LiAgF2 [P63/mmc] / HLE16 / computed band gap: 3.80 eV
LiRhCuSb [P4/nmm, #129] / DFT-PBEsol / computed band gap: 0.00 eV
V3MoS8 [Cm, #8] / DFT-HSE06 / computed band gap: 0.00 eV
Yb2MoN4 [Pnma, #62] / DFT-r2SCAN / computed band gap: 0.26 eV
Np2AsN2 [P-3m1, #164] / DFT-HSE06 / computed band gap: 0.00 eV
CuNb2O6 (copper niobate), (100) slab, thickness ≈ 11 Å, indices referred to the ordered cell / PBEsol+DMFT (remark: not the ground state) / computed band gap: 2.38 eV
LuAgSn [P-62m, #189] / DFT-HSE06 / computed band gap: 0.00 eV
PtAu4Ag [Cmc21, #36], (010) facet, slab thickness = 22.1 Å / DFT-HSE06 / computed band gap: 0.00 eV
SiTe2 (silicon ditelluride) [Pa-3, #205], uniaxial strain ε = -1.6% along [111] / DFT-HSE06 / computed band gap: 0.00 eV
NbOI2 [C2/m] / DD-RSH-CAM / computed band gap: 1.82 eV [lab value: NbOI2 (C2): optical gap = 1.74 eV (nanostructure, 100 nm, optical absorption)]
Ag2HgGeSSe3 [Cm, #8], ε_biax = +0.5% in the (001) plane / DFT-r2SCAN / computed band gap: 0.20 eV
Zr2Te2Se [P-3m1, #164] / DFT-HSE06 / computed band gap: 0.00 eV
Mg11Ni4Ga9 [Cmmm, #65] / DFT-r2SCAN / computed band gap: 0.00 eV
ordered Sn0.5Ge0.5Se0.5Te0.5 [R3m, #160], uniaxial strain ε = +1% along [0001] / r²SCAN+rVV10 / computed band gap: 0.24 eV
RbAgHfTe3 [P21/m] / DFT-HSE06 / computed band gap: 0.74 eV
Ni9Pd2Pt [P4/mmm, #123] / DFT-HSE06 / computed band gap: 0.00 eV